Simulation summary

monoclinic La6As2Te3S [C2/m] / r²SCAN+rVV10 / interband ε2 (3 eV) 5.4 / interband ε2 (5 eV) 8.3
glassy Si0.63La0.37O1.275N0.36 / r²SCAN+rVV10 (remark: a learned potential made the glass; this method failed its lab check; its conductivities tend to be low) / Allen-Feldman thermal conductivity (600 K) 0.812 W/(m K)
Ag2MoO4 [Fd-3m], (100) surface / DFT (r2SCAN) / surface energy 0.44 J/m²
amorphous Ta2O5, interstitial C, mean over sites, Fermi level at the valence band's top, against graphite / DFT (r2SCAN) (remark: the same calculation in HSE06 failed its lab check; a learned potential made the glass) / formation energy (charge +4) -6.55 eV / formation energy (charge +3) -3.36 eV / formation energy (charge +2) -2.14 eV / formation energy (charge +1) 0.99 eV / formation energy (charge 0) 3.92 eV / formation energy (charge -1) 6.92 eV
rhombohedral ordered Ba0.5Sr0.5F [R-3m], at 300 kelvin / DFT (r2SCAN) / median free path (heat carriers) 28 nm / median speed (heat carriers) 2.1 km/s / median lifetime (heat carriers) 14 ps
PbCrO(BO3) [Pnma], (101) surface, ending in O over B, Pb, 2 O, Pb and O / r²SCAN+U / surface energy 1.00 J/m²
tetragonal Ag2GaBO4 [I-4] / DFT (r2SCAN) / net moment 0.00 μB per atom
trigonal Al2NP [P3m1] / DFT (PBEsol) / bulk modulus 117 GPa
monoclinic GeP7 [P2_1/c] / DFT (r2SCAN) / volume 21.7 Å³ per atom
orthorhombic K2BaIrO5 [Immm] / DFT (r2SCAN) / energy above hull 0.0 meV/atom / cohesive energy 4.48 eV/atom / density 5.64 g/cm³ / formation energy with spin-orbit coupling -1.708 eV/atom
hexagonal Sc4SnSbN2 [P-6m2] / DFT (r2SCAN) / unscreened plasma energy of free electrons 4.24 eV / least unscreened plasma energy over polarisations 2.11 eV / lowest plasmon 13.88 eV / plasmonic quality −ε1/ε2 at 633 nm 0.23 / sunlight absorbed by an opaque piece 42 %
monoclinic LiNb3O8 [Cm] / DFT (r2SCAN) / electron density of states mass 14 m_e / effective density of conduction states at 300 K 1.4e+21 per cm³ / distance to the next conduction band 0.38 eV / hole mass 5.7 m_e / hole density of states mass 12 m_e / effective density of valence states at 300 K 1.1e+21 per cm³
CoSnF6 [R-3] / hybrid DFT (HSE06) / volume 14.6 Å³ per atom [measured: volume = 13.65 Å³/atom (diffraction)]
tetragonal SrPaNb2O8 [I-4] / r²SCAN shifted to the HSE06 gap / refractive index at long wavelengths 2.08 / electronic permittivity 4.34 / refractive index at 589 nm 2.18 / birefringence at long wavelengths 0.057 / birefringence at 589 nm 0.045 / onset of direct absorption at 1 per μm 2.33 eV
rhombohedral Fe6Pd [R-3] / DFT (r2SCAN) / net moment 2.44 μB per atom
tetragonal AgMg2InS4 [I-42m], CB electrons / HSE06 + SOC / Seebeck coefficient at 900 K (doping 1e+18 per cm³) -457 μV/K / Seebeck coefficient at 900 K (doping 1e+19 per cm³) -263 μV/K / Seebeck coefficient at 900 K (doping 1e+20 per cm³) -102 μV/K
orthorhombic Pt2Cu [Pnma] / DFT (r2SCAN) / electrons per atom (filled shells, Pt 5d) 9.0 / band centre from the Fermi level (filled shells, Pt 5d) -3.42 eV / electrons per atom (filled shells, Cu 3d) 9.8 / band centre from the Fermi level (filled shells, Cu 3d) -2.25 eV
orthorhombic ordered In0.2Al0.8N [Imm2], ε_biax = -3% in the (001) plane, all other strains zero / DFT (r2SCAN) / calculated band gap 2.93 eV [measured: In0.2Al0.8N (alloy, P63mc): band gap = 4.44 eV (film, in the basal plane, 300 K, spectroscopic ellipsometry)]
monoclinic BaPdZn11 [C2/m] / DFT (r2SCAN) / plasma frequency 5.15 eV / rms Fermi velocity 6.43 ×10⁵ m/s / resistivity times mean free path 13.2 ×10⁻¹⁶ Ω m² / lowest plasma frequency 4.50 eV / highest plasma frequency 6.00 eV / resistivity times mean free path along best axis 10.5 ×10⁻¹⁶ Ω m²
KTb(C2O4)(SO4)·H2O [P21/c] / r²SCAN+rVV10 / electrons per atom (filled shells, C 2p) 1.8 / band centre from the valence band top (filled shells, C 2p) -6.51 eV / electrons per atom (filled shells, S 3p) 1.2 / band centre from the valence band top (filled shells, S 3p) -5.87 eV / electrons per atom (filled shells, O 2p) 4.8 / band centre from the valence band top (filled shells, O 2p) -3.06 eV
rhombohedral Li3Y3TiTe8 [R-3m] / r²SCAN+rVV10 / mean Bader charge (Li) 0.90 e / mean Bader charge (Y) 1.85 e / mean Bader charge (Ti) 1.59 e / mean Bader charge (Te) -1.23 e
orthorhombic Y2Au4Ga5 [Fmmm] / DFT (r2SCAN) / electrons per atom (filled shells, Y 4d) 2.1 / band centre from the Fermi level (filled shells, Y 4d) -2.90 eV / electrons per atom (filled shells, Au 5d) 9.6 / band centre from the Fermi level (filled shells, Au 5d) -5.46 eV / electrons per atom (filled shells, Ga 4s) 1.1 / band centre from the Fermi level (filled shells, Ga 4s) -7.16 eV
chalcopyrite AgInS2 [I-42d] / r²SCAN + SOC (remark: The undoped crystal's own electrons and holes change the coefficient by 10 μV/K or more up to 10¹⁸ per cm³ at 900 K, and the second set's often at heavier doping and lower temperature too. Those values hang on the gap, and on giving electrons and holes the same relaxation time. r2SCAN usually makes a gap too narrow. HSE06 gives these bands a gap of 1.48 eV) / undoped Seebeck coefficient (a, 600 K) -524 μV/K / undoped Seebeck coefficient (a, 900 K) -353 μV/K / undoped Seebeck coefficient (c, 600 K) -499 μV/K / undoped Seebeck coefficient (c, 900 K) -351 μV/K
monoclinic HgZn3SSe3(010) surface [Cm], t_film = 6.0 Å / DFT (r2SCAN) / surface energy 0.39 J/m²
rhombohedral Co5RhO8 [R-3m], at 300 kelvin / r²SCAN+U / lattice thermal conductivity (a) 56 W/(m K) / lattice thermal conductivity (b) 56 W/(m K) / lattice thermal conductivity (c) 68 W/(m K)
tetragonal AlPdAu6 [I4/mmm], same cell size and shape as MgPdAu6 / DFT (r2SCAN) / lowest optical phonon at the zone centre (negative if imaginary) 41.02 cm⁻¹
bixbyite Sc2O3 [Ia-3], diffusion of the N_O-v_O complex, singly negative / DFT (r2SCAN) / migration barrier (in all three dimensions) 2.74 eV / top of the highest hop in which the guest moves 2.73 eV
rhombohedral ordered SnS0.25Te0.75 [R-3m] / PET-OMAD-S (machine-learned potential) (remark: without LO-TO splitting) / top optical phonon 180 cm⁻¹
YPtAu [I4mm] / DFT (r2SCAN) / plasma frequency 4.20 eV / rms Fermi velocity 5.77 ×10⁵ m/s / resistivity times mean free path 17.1 ×10⁻¹⁶ Ω m² / lowest plasma frequency 3.69 eV / highest plasma frequency 5.06 eV / resistivity times mean free path along best axis 12.2 ×10⁻¹⁶ Ω m²
tetragonal GaGe2Bi [I-42d] / r²SCAN+rVV10 / plasma frequency 1.52 eV / rms Fermi velocity 5.64 ×10⁵ m/s / resistivity times mean free path 127 ×10⁻¹⁶ Ω m² / lowest plasma frequency 1.49 eV / highest plasma frequency 1.53 eV / resistivity times mean free path along best axis 125 ×10⁻¹⁶ Ω m²
rhombohedral Mg4N2BrI [R-3m] / PET-MAD-S 1.6 (machine-learned potential) / volume 16.4 Å³ per atom
ThIrGa [P-62m] / DFT (r2SCAN) / field gradient Vzz (Th) 23.9 ×10²¹ V/m² / field gradient's asymmetry (Th) 0.72 / quadrupole coupling size (Th) 1795 MHz / highest NQR line (Th) 497 MHz / field gradient Vzz (Ga) -6.95 ×10²¹ V/m² / field gradient's asymmetry (Ga) 0.46